| Crystal | Symmetry | System | observed | Functional | Remark | Result |
|---|---|---|---|---|---|---|
| scandium rhodium germanide (ScRh2Ge2) | I4/mmm | - | - | DFT-r2SCAN | - | Sc 3d PDOS per atom integrated over occupied states 1.7; occupied Sc 3d band centre relative to E_F -2.09 eV; Rh 4d PDOS per atom integrated over occupied states 8.4; occupied Rh 4d band centre relative to E_F -3.17 eV; Ge 4s PDOS per atom integrated over occupied states 1.3; occupied Ge 4s band centre relative to E_F -9.79 eV |
| magnesium zirconium chloride (MgZrCl6) | P-31c | - | - | r2SCAN+rVV10 | - | Zr 4d PDOS per atom integrated over occupied states 2.4; Cl 3p PDOS per atom integrated over occupied states 5.5; occupied Cl 3p band centre relative to the VBM -1.38 eV |
| intermetallic NiPd2Cu3 | P-1 | - | - | DFT-r2SCAN | - | density of states at the Fermi level 0.59 per eV per atom |
| lead copper oxide (PbCuO2) | Cmmm | same cell size and shape as CaCuO2 | - | DFT-PBEsol | - | calculated band gap 0.00 eV |
| ZrRhP | Pnma | - | - | HSE06 + spin-orbit coupling | - | intrinsic σ/τ along c at room temperature 16 ×10¹⁸ per Ω m s; intrinsic σ/τ along c at 600 K 23 ×10¹⁸ per Ω m s; intrinsic σ/τ along c at 900 K 31 ×10¹⁸ per Ω m s |
| HgBeTe2 | I-42d | Hg on Te's site, in the growth that favours it most | - | r2SCAN+rVV10 with HSE06 band edges | further charges may be stable | formation energy with the Fermi level at midgap 1.81 eV |
| Er4YAl15 | R-3m | - | - | DFT-r2SCAN | - | average vibrational frequency of the erbium atoms 125 1/cm; average vibrational frequency of the yttrium atoms 168 1/cm; average vibrational frequency of the aluminum atoms 239 1/cm |
| PdCu3 | I4/mmm | - | - | DFT-r2SCAN | - | unscreened free-carrier plasma energy ħω_p 7.28 eV; minimum Drude plasma frequency over polarization directions 7.09 eV; localized surface plasmon resonance quality factor −ε_1/ε_2 at 633 nm 0.65; solar absorptance at zero transmittance 31 %; daylight transmittance of a 10 nm film 30 %; spectral extent of optical hyperbolicity 0.00 eV |
| intermetallic Au2AgIn | I-4m2 | - | - | DFT-r2SCAN | - | formation energy per atom -0.15 eV per atom |
| lanthanum yttrium oxide (LaYO4) | Cm | - | - | DFT-r2SCAN | - | harmonic mean of the directional hole effective masses 1.640 m_0 |
| barium yttrium silver telluride (BaYAgTe3) | Cmcm | - | - | r2SCAN+rVV10 | - | rms vibrational amplitude of silver along a single axis at T = 0 K 0.049 Å; rms vibrational amplitude of barium along a single axis at T = 0 K 0.044 Å; rms vibrational amplitude of yttrium along a single axis at T = 0 K 0.043 Å; rms vibrational amplitude of tellurium along a single axis at T = 0 K 0.040 Å |
| PdLaPO | P4/nmm | - | - | DFT-r2SCAN | - | bare plasma frequency ω_pl 4.08 eV; rms band velocity at the Fermi level 5.80 ×10⁵ m/s; product of electrical resistivity ρ and carrier mean free path λ 17.2 ×10⁻¹⁶ Ω m²; ω_p,min 0.46 eV; maximum plasma energy ħω_p 4.98 eV; electrical resistivity times electron mean free path (ρ·λ) for transport along the best axis 11.5 ×10⁻¹⁶ Ω m² |
| KHfPS5 | C2/m | - | - | r2SCAN+rVV10 | - | spin-orbit-corrected cohesive energy E_coh 4.45 eV per atom |
| In3GaSn | P21/m | - | - | DFT-r2SCAN | - | V_zz at the Ga nucleus 2.80 ×10²¹ V/m²; Ga quadrupolar asymmetry parameter η_Q 0.26; size of the Ga NMR quadrupolar coupling C_Q 11.6 MHz; highest pure quadrupole resonance frequency of gallium 5.86 MHz; V_zz at the Sn nucleus -3.36 ×10²¹ V/m²; Sn quadrupolar asymmetry parameter η_Q 0.63 |
| Gd2TeS2 | P-3m1 | - | - | r2SCAN+rVV10 | - | highest spin moment in any atom-centred sphere 6.97 μB |
| intermetallic TaAgCu2 | I4/mmm | same cell size and shape as TaRuCu2 | - | DFT-PBEsol | - | in-plane ρ_0 × λ (⊥ c) 8.176 10⁻¹⁶ Ω m²; ρλ along the c-axis 14.61 10⁻¹⁶ Ω m² |
| CdZnSe2 | P3m1 | Se on Zn's site | - | r2SCAN+rVV10 with HSE06 band edges | further charges may be stable | N_unpaired (q = +1) 1; N_unpaired (q = 0) 0.00; N_unpaired (q = -2) 0.00 |
| mercury plutonium bromide (HgPuBr6) | C2/m | - | - | r2SCAN+rVV10 | - | mean Hg Bader volume 21.1 Å3; mean Pu Bader volume 19.2 Å3; mean Br Bader volume 36.5 Å3 |
| wurtzite-derived beryllium silicon nitride | - | biaxially strained by +1.6% in the (001) plane | - | GW (G0W0@r2SCAN) | - | calculated band gap 7.03 eV |
| Sn (110)/Pd7Se4 (010) stack, coincidence cell 3 | - | - | - | r2SCAN+rVV10 | - | W_sep 2.14 J/m^2; shortest interatomic distance across the interface 2.57 Å; work function difference (film minus the substrate) -0.572 eV |
| Y2NiMnO6 (YNMO) | C2/m | - | - | r2SCAN+U | - | E_hull 54 meV atom⁻¹; ρ_calc 5.92 g/cc |
| Ag2S (silver sulfide) | Cmcm | - | Ag2S (P21/c): volume = 18.90 Å³/atom (diffraction) | DFT-r2SCAN | - | volume per atom 20.4 Å³/atom |
| intermetallic Pd5AuSn3 | P63/mcm | - | - | DFT-r2SCAN | - | mean Pd Bader volume 17.2 Å3; mean Au Bader volume 18.2 Å3; mean Sn Bader volume 16.8 Å3 |
| ZnCd2SeTe2 (100) surface | I-4m2 | film 11.0 angstroms in thickness | - | DFT-r2SCAN | - | surface energy γ 0.31 J/m^2 |
| cesium cadmium hafnium fluoride (CsCdHfF7) | Cmcm | - | - | DFT-r2SCAN | - | mean Cs Bader volume 34.5 Å3; mean Cd Bader volume 13.9 Å3; mean Hf Bader volume 9.4 Å3; mean F Bader volume 15.2 Å3 |
| C14H16Ag2F6N6O8S2 | C2/m | - | - | r2SCAN+rVV10 | - | m*_DOS (electrons) 5.6 m_0; conduction-band effective DOS at room temperature 3.3e+20 per cm³; E_CB2 − E_CB1 0.16 eV; valence-band hole effective mass 2.9 m_0; m*_DOS,h 4.5 m_0; hole effective density of states (Nv) at room temperature 2.4e+20 per cm³ |
| P21/c Sr2B2O5(001) on P42/nmc ZrO2(001), fit 2 | - | - | - | r2SCAN+rVV10 | - | W_sep 1.13 J/m^2; shortest interatomic distance across the interface 2.21 Å; interface dipole -2.76 eV |
| IrSe2 (iridium diselenide) | Pnma | conduction electrons | - | r2SCAN + spin-orbit coupling | The undoped crystal's own electrons and holes change the coefficient by 10 μV/K or more up to 10²¹ per cm³ at 300 K, up to 10²¹ at 600 K and up to 10²¹ at 900 K, and the second set's often at heavier doping and lower temperature too. Those values, of which some even have their sign reversed, hang on the overlap, and on giving electrons and holes the same relaxation time. r2SCAN can close a real gap. HSE06 gives these bands no gap | 600 K Seebeck coefficient when doped to 1e+18 carriers per cubic centimeter 18 μV K⁻¹; 600 K Seebeck coefficient when doped to 1e+19 carriers per cubic centimeter 18 μV K⁻¹; 600 K Seebeck coefficient when doped to 1e+20 carriers per cubic centimeter 15 μV K⁻¹; 600 K Seebeck coefficient when doped to 1e+21 carriers per cubic centimeter -13 μV K⁻¹ |
| a-Sb53Te47 | - | - | - | r2SCAN with HSE06's shift | a learned potential made the glass | refractive index n at λ = 1550 nm 5.468 |
| As2Se3 (arsenic triselenide) | C2/m | at 300 kelvin | As2Se3 (amorphous): thermal conductivity = 0.205 W/(m K) | r2SCAN+rVV10 | - | phononic part of the thermal conductivity 1.3 W/m·K; isotopically pure lattice thermal conductivity 1.3 W/m·K; κ_ph with boundary scattering for 100 nm grains 1.1 W/m·K; thermal diffusivity of the lattice 0.81 mm²/s; isochoric heat capacity per unit volume 1.65 MJ/(m³ K); heat-capacity-weighted anharmonic linewidth (% of frequency) 4.9 |
| orthorhombic calcium titanate | Pnma | neutral Ca vacancy defect (VCa), Ca-rich conditions | - | DFT-r2SCAN | - | change in total magnetic moment 0.0 μB |
| cerium hafnium oxide (CeHf3O8) | P-1 | hole self-trapping | - | DFT-r2SCAN | - | trapping energy E_trap 0.51 eV; trap level above the valence band edge 1.44 eV; lattice distortion energy 0.93 eV; hopping activation energy E_a 0.15 eV |